Calculated properties

compound  space group  case  theory  result  observed
trigonal NaPd2S3  P-3m1, No. 164  -  r2SCAN+rVV10  net moment 0.00 μB per atom  -
hexagonal MgB2  -  -  PBE  density of states within about 0.2 eV of the Fermi level 0.234 states/eV per atom; mean Fermi velocity 8.304 10⁵ m/s  -
KCo2Se2  I4/mmm  -  r2SCAN+rVV10  density 5.14 g/cm³; energy above competing phases 18 meV/atom; cohesive energy 3.86 eV/atom; states at Fermi level 0.43 per eV per atom  -
rhombohedral KBiFeSbO6  R3, No. 146  -  r2SCAN  net moment 0.00 μB per atom  -
hexagonal Ta2MoN3  P-6, No. 174  -  PBEsol  resistivity times mean free path, ρλ (in the basal plane) 11.62 10⁻¹⁶ Ω m²; resistivity times mean free path, ρλ (along c) 14.09 10⁻¹⁶ Ω m²; Poisson's ratio (Hill average) 0.308; longitudinal speed of sound in a polycrystal 6.354 km/s; transverse speed of sound in a polycrystal 3.346 km/s; elastic Debye temperature 500.4 K  -
InGaAl2O6  R3  -2.4% biaxial strain in the (0001) plane  GW (G0W0 from PBE)  computed smallest direct gap 5.316 eV  -
layered LiCoO2  -  +1.5% biaxial strain in the (0001) plane  PET-OMAD-S (machine-learned potential)  volume 8.1 Å³ per atom  unstrained LiCoO2 (R-3m): volume = 8.06 Å³/atom (diffraction)
rhombohedral In4AlAs2Sb3 (11-20) surface  R3m, No. 160  6.8 Å film  PBEsol  computed smallest direct gap 0.471 eV  -
SrZn3ZrN4  P42/m  -  HSE06  computed least direct gap 2.91 eV  -
SnNb2O6  C2/c  -  HSE06  computed band gap 2.45 eV  optical gap = 2.33 eV (roughly, with about 2.45 eV in most powders from a flux, at an unstated temperature, by diffuse reflectance)
hexagonal UOsSi  P63/mmc, No. 194  -  r2SCAN  largest atomic moment 1.72 μB; magnetisation 0.00 T; size of the spin polarisation at Fermi level 0.0 %; lead of parallel spins over the best other order -71 meV per magnetic atom  -
orthorhombic KLa2CuS4  Cmcm, No. 63  -  r2SCAN  energy of formation -1.96 eV per atom  -
monoclinic CsSiTe3  Cc, No. 9  -  G0W0 from r2SCAN (with r2SCAN's spin-orbit coupling added)  computed least direct gap by G0W0 with spin-orbit coupling 2.09 eV; computed excess of the least direct gap over the band gap by G0W0 with spin-orbit coupling 0.00 eV  -
tetragonal KCaFe4As4  P4/mmm, No. 123  -  r2SCAN  bulk modulus 47 GPa  -
monoclinic Th2IrGe2  C2/m, No. 12  -  PBEsol  energy of formation -0.85 eV per atom  -
orthorhombic BaSrF2Cl2  Imma, No. 74  +1.5% uniaxial strain along [001], other dimensions held  PET-MAD-S 1.6 (machine-learned potential)  energy relative to the unstrained cell 0.924 meV/atom; uniaxial stress, positive in tension 0.859 GPa  -